DFT results

According to MS1, K2PdH6 in Fm-3m has an average electron effective mass of 0.63 m0.

According to r²SCAN, CaPt2Al3 in C2/m has a calcium 3d density of states at the Fermi energy per eV per calcium atom of 0.39, a platinum 5d density of states at the Fermi energy per eV per platinum atom of 0.18 and an aluminum 3p density of states at the Fermi energy per eV per aluminum atom of 0.39.

At the r²SCAN+U level, CuB2O4 in P4_2/mnm shows a volume of 8.2 Å^3/atom. Experimentally, CuB2O4 (I-42d) has a volume of 8.90 Å³/atom (diffraction).

At the HSE06 level, KUH2Cl8 in P-1 shows a computed E_g^dir of 3.77 eV.